First-principles data

Q: What does r²SCAN give for GaCaAs (#63)?
A: The absorption of a small sphere in water (400 to 700 nm) is 5.8 μm²/μm³ and the absorption of a small sphere in water (700 to 1350 nm) is 1.5 μm²/μm³.

In experiments on Ta2SrO6 (Pnma), the band gap is 4.4 eV (powder, diffuse-reflection absorption spectroscopy).
Q: What does r2SCANh give for alpha-Ta2SrO6?
A: The calculated band gap is 4.68 eV.

Task: estimate the r²SCAN result for In2BiTeO8 (#65).
Answer: resistivity times mean free path along worst axis 886 ×10⁻¹⁶ Ω m²

Task: estimate the LDA result for PtIrCo2Cr4 (#59).
Answer: density 12.95 g/cm³, energy above competing phases 30 meV/atom and states at Fermi level 0.86 per eV per atom

Task: estimate the HSE06 result for CdZn2Sn3S3Se3 (#8).
Answer: volume 27.5 Å³ per atom

Q: What does r2SCAN+U give for NiTb2BaO5 (#71) (at 300 K)?
A: The cubic forces at classical thermal displacements percent of harmonic is 15, the four phonon percent of heat carrying phonons scattering is 12 and the tunnelling percent of conductivity is 13.

Q: What does r²SCAN give for AlCsTe2 (#15)?
A: The mean electronic relative permittivity is 4.311 and the long-wavelength refractive index (mean over directions) is 2.076.

Q: What does HSE06 give for CuIrC4 (#65)?
A: The volume is 10.7 Å³ per atom.

Q: What does r²SCAN give for ZnO (#186) (remark: signs depend on the cell's orientation)?
A: The ions' part of the Pockels coefficient (r33) is -0.59 pm/V, the ions' part of the Pockels coefficient (r13) is 0.00 pm/V and the ions' part of the Pockels coefficient (r51) is 0.18 pm/V.

Q: What does PBEsol+D3 give for AlInB2N4 (#25) (remark: doubtful: it includes the strain energy of another functional's geometry)?
A: The formation energy is -0.60 eV per atom.

Q: What does r²SCAN give for Ca2MgAl2 (Immm)?
A: The plasma frequency is 4.36 eV, the rms Fermi velocity is 6.09 ×10⁵ m/s, the resistivity times mean free path is 17.0 ×10⁻¹⁶ Ω m², the lowest plasma frequency is 3.11 eV, the highest plasma frequency is 5.48 eV and the resistivity times mean free path along best axis is 11.6 ×10⁻¹⁶ Ω m².

Q: What does r²SCAN give for the α-MoGe2 (100) surface (outermost layer Ge, subsurface Ge and 2 Mo)?
A: The outer atoms move out from slab middle (Ge) is -0.14 Å.

Q: What does r²SCAN give for La2RaF8 (#12)?
A: The electrons per atom (filled shells, La 5d) is 0.9, the band centre from the valence band top (filled shells, La 5d) is -1.87 eV, the electrons per atom (filled shells, La 4f) is 0.2, the band centre from the valence band top (filled shells, La 4f) is -1.09 eV, the electrons per atom (filled shells, F 2p) is 5.6 and the band centre from the valence band top (filled shells, F 2p) is -1.10 eV.

Q: What does r2SCAN+rVV10 give for BiS2H (#62)?
A: The electron mass (along b) is 0.23 m_e, the electron mass (along c) is 0.72 m_e and the electron mass (along a) is 1.0 m_e.

In experiments on GaCuTe2 (I-42d), the hole mass is 0.65 m_e (powder, doped, 300 K, density-of-states mass from measured Seebeck and Hall data).
Task: estimate the r2SCAN+rVV10 result for chalcopyrite GaCuTe2 (#122).
Answer: electron density of states mass 0.088 m_e, effective density of conduction states at 300 K 6.6e+17 per cm³, distance to the next conduction band 0.61 eV, hole mass 0.43 m_e, hole density of states mass 0.73 m_e and effective density of valence states at 300 K 1.6e+19 per cm³

Q: What does r²SCAN give for Ru2MnTa (#123)?
A: The volume is 14.8 Å³ per atom.

Q: What does r²SCAN give for orthorhombic BaSi2?
A: The static dielectric constant is 17.3.

Task: estimate the r2SCAN+rVV10 result for Sr4PBr5 (C2/m).
Answer: nearest neighbours (Sr–P) 3.01 Å and nearest neighbours (Sr–Br) 3.02 Å

Task: estimate the r²SCAN result for Pt13Zn3 (Amm2).
Answer: mean Bader basin volume (Pt) 16.1 Å³ and mean Bader basin volume (Zn) 10.0 Å³

Q: What does r²SCAN give for AlNiCo3Ge3 (#146)?
A: The interband ε2 (0.5 eV) is 41, the interband ε2 (0.75 eV) is 41, the interband ε2 (1 eV) is 25, the interband ε2 (1.25 eV) is 18, the interband ε2 (1.5 eV) is 24 and the interband ε2 (2 eV) is 25.

Task: estimate the r²SCAN result for the alpha-Al3Y (10-10) surface (outermost layer Y, subsurface Al).
Answer: tensile surface stress averaged over directions 0.3 N/m

Task: estimate the r²SCAN result for Mn3Fe (Immm).
Answer: volume 12.6 Å³ per atom

Task: estimate the r²SCAN result for IrPSe (Pca21).
Answer: mean Bader basin volume (Ir) 17.1 Å³, mean Bader basin volume (P) 14.1 Å³ and mean Bader basin volume (Se) 18.4 Å³

Q: What does r2SCAN shifted to the HSE06 gap give for RbNpTaO6 (Imma)?
A: The refractive index at long wavelengths is 2.03, the electronic permittivity is 4.13, the refractive index at 589 nm is 2.10, the birefringence at long wavelengths is 0.021, the birefringence at 589 nm is 0.024 and the Abbe number is 19.

Task: estimate the PBEsol result for the Pb3MgS2Se2 (10-10) surface (#166) (3.6 Å film).
Answer: surface electron affinity 4.27 eV

Q: What does r2SCAN+rVV10 give for FrAg4Cl7 (Immm)?
A: The nearest neighbours (Ag–Cl) is 2.45 Å and the nearest neighbours (Fr–Cl) is 3.63 Å.

Q: What does r2SCAN+rVV10 with HSE06 band edges give for F-43m CuCl(110) on Im-3 CoSb3(110)?
A: The valence offset (film less substrate) is -0.936 eV and the conduction offset (film less substrate) is 0.634 eV.

Task: estimate the r²SCAN result for Ga2PAs (#156) (+1.12% shear strain between [11-20] and [1-100]).
Answer: lowest optical phonon at the zone centre (negative if imaginary) 43.05 cm⁻¹

Task: estimate the HSE06 result for BiCsSeS (#160).
Answer: calculated least direct gap 2.24 eV, calculated band gap with spin-orbit coupling 1.24 eV and calculated least direct gap with spin-orbit coupling 1.64 eV

Task: estimate the HSE06 result for BiCa2SbO6 (#148).
Answer: volume 14.0 Å³ per atom

Task: estimate the r²SCAN result for Pt2In2Ga (Immm).
Answer: states at the Fermi level per eV per atom of its element (Pt 5d) 0.20, states at the Fermi level per eV per atom of its element (In 5s) 0.071, states at the Fermi level per eV per atom of its element (In 5p) 0.23, states at the Fermi level per eV per atom of its element (Ga 4s) 0.064 and states at the Fermi level per eV per atom of its element (Ga 4p) 0.20

Q: What does r²SCAN give for ZrAu2P2 (#164)?
A: The lowest optical phonon at the zone centre (negative if imaginary) is 22.05 cm⁻¹.